{"formula": "Hf3TiAs4", "sg": "P3m1", "xc": "DFT (r2SCAN)", "modulus of elasticity in shear [GPa]": 74.4, "modulus of elasticity in tension [GPa]": 188, "Poisson ratio": 0.26, "mass density [g/cc]": 9.56, "modulus of hydrostatic compression [GPa]": 131, "universal anisotropy index A^U": 0.86}
{"formula": "Nb3Se2", "sg": "#139", "xc": "r2SCAN+rVV10", "modulus of elasticity in shear [GPa]": 46.3, "modulus of elasticity in tension [GPa]": 116, "Poisson ratio": 0.25, "mass density [g/cc]": 7.42, "modulus of hydrostatic compression [GPa]": 53.6, "universal anisotropy index A^U": 6.3}
{"formula": "Mn4Al5Si3", "sg": "#99", "xc": "r2SCAN+rVV10", "modulus of elasticity in shear [GPa]": 130, "modulus of elasticity in tension [GPa]": 307}
{"formula": "BaTiP2S8", "sg": "#147", "xc": "DFT (r2SCAN)", "modulus of elasticity in shear [GPa]": 26.0, "modulus of elasticity in tension [GPa]": 63.0, "Poisson ratio": 0.21, "mass density [g/cc]": 3.14, "modulus of hydrostatic compression [GPa]": 35.6, "universal anisotropy index A^U": 0.59}
{"formula": "SnTe", "sg": "#87", "xc": "r2SCAN+rVV10", "modulus of elasticity in shear [GPa]": 15, "modulus of elasticity in tension [GPa]": 39, "measured": "SnTe (Fm-3m): shear modulus 20.8 GPa (isotropic average of measured elastic constants), Young's modulus 51.2 GPa (ultrasonic pulse echo)"}
{"formula": "Ta4SnGeC2", "sg": "#187", "xc": "DFT (r2SCAN)", "modulus of elasticity in shear [GPa]": 94.9, "modulus of elasticity in tension [GPa]": 246, "Poisson ratio": 0.29, "mass density [g/cc]": 13.1, "modulus of hydrostatic compression [GPa]": 197, "universal anisotropy index A^U": 0.76}
{"formula": "MgNi5Al4", "sg": "#123", "xc": "DFT (r2SCAN)", "modulus of elasticity in shear [GPa]": 68.0, "modulus of elasticity in tension [GPa]": 177, "Poisson ratio": 0.30, "mass density [g/cc]": 5.82, "modulus of hydrostatic compression [GPa]": 149, "universal anisotropy index A^U": 2.6}
{"formula": "YGa2Ge2", "sg": "P-3m1", "xc": "DFT (r2SCAN)", "modulus of elasticity in shear [GPa]": 33.2, "modulus of elasticity in tension [GPa]": 86.5, "Poisson ratio": 0.30, "mass density [g/cc]": 5.90, "modulus of hydrostatic compression [GPa]": 72.7, "universal anisotropy index A^U": 1.4}
{"formula": "ScPtIn2", "sg": "Cmcm", "xc": "DFT (r2SCAN)", "modulus of elasticity in shear [GPa]": 33.6, "modulus of elasticity in tension [GPa]": 91.3, "Poisson ratio": 0.36, "mass density [g/cc]": 9.45, "modulus of hydrostatic compression [GPa]": 108, "universal anisotropy index A^U": 2.8}
{"formula": "PdPt2Ga2", "sg": "#166", "xc": "DFT (r2SCAN)", "modulus of elasticity in shear [GPa]": 52.6, "modulus of elasticity in tension [GPa]": 144, "Poisson ratio": 0.37, "mass density [g/cc]": 14.2, "modulus of hydrostatic compression [GPa]": 175, "universal anisotropy index A^U": 2.0}
{"formula": "Ca2LuSnN", "sg": "P4/mmm", "xc": "r2SCAN+rVV10", "modulus of elasticity in shear [GPa]": 66, "modulus of elasticity in tension [GPa]": 155}
{"formula": "Y2Cu2O2(OH)SeS", "sg": "#166", "xc": "r2SCAN+rVV10", "modulus of elasticity in shear [GPa]": 34, "modulus of elasticity in tension [GPa]": 90}
{"formula": "Sc2AlGe2", "sg": "#127", "xc": "DFT (r2SCAN)", "modulus of elasticity in shear [GPa]": 63.7, "modulus of elasticity in tension [GPa]": 157, "Poisson ratio": 0.24, "mass density [g/cc]": 4.79, "modulus of hydrostatic compression [GPa]": 99.3, "universal anisotropy index A^U": 0.37}
{"formula": "BeCN2", "sg": "Cm", "xc": "r2SCAN+rVV10", "modulus of elasticity in shear [GPa]": 77.5, "modulus of elasticity in tension [GPa]": 191, "Poisson ratio": 0.23, "mass density [g/cc]": 2.30, "modulus of hydrostatic compression [GPa]": 33.4, "universal anisotropy index A^U": 57}
{"formula": "Ba3Zn4", "sg": "#63", "xc": "DFT (r2SCAN)", "modulus of elasticity in shear [GPa]": 7.0, "modulus of elasticity in tension [GPa]": 18.9, "Poisson ratio": 0.35, "mass density [g/cc]": 5.17, "modulus of hydrostatic compression [GPa]": 19.2, "universal anisotropy index A^U": 4.4}
{"formula": "Ga3PTe3", "sg": "#8", "xc": "r2SCAN+rVV10", "modulus of elasticity in shear [GPa]": 28.9, "modulus of elasticity in tension [GPa]": 71.9, "Poisson ratio": 0.24, "mass density [g/cc]": 5.40, "modulus of hydrostatic compression [GPa]": 46.5, "universal anisotropy index A^U": 0.72}